{"compound": "BaAlSi", "space_group": "P-6m2", "method": "r2SCAN", "V/N [Å^3/atom]": 28}
{"compound": "Pb2SnS3", "space_group": "P-3m1", "method": "PET-OMAD-S (machine-learned potential)", "V/N [Å^3/atom]": 25}
{"compound": "CaZn2P2", "space_group": "P-3m1", "method": "PBEsol", "V/N [Å^3/atom]": 18, "expt.": "volume 19.31 Å³/atom (diffraction)"}
{"compound": "Au2CuAl", "space_group": "I-4m2", "method": "r2SCAN", "V/N [Å^3/atom]": 15}